{"formula": "cubic perovskite barium zirconium oxide", "case": "under +4.5% shear between [110] and [001]", "measured": "unstrained BaZrO3 (cubic perovskite, Pm-3m): highest zone-centre phonon 516 cm⁻¹ (single crystal, infrared reflectivity with Kramers-Kronig analysis)", "xc": "DFT-PBEsol", "remark": "without LO-TO splitting", "highest optical phonon frequency at Γ [cm⁻¹]": 515}
{"formula": "monoclinic GaAl2As3", "sg": "Cc, no. 9", "xc": "DFT-r2SCAN", "remark": "without LO-TO splitting", "highest optical phonon frequency at Γ [cm⁻¹]": 364}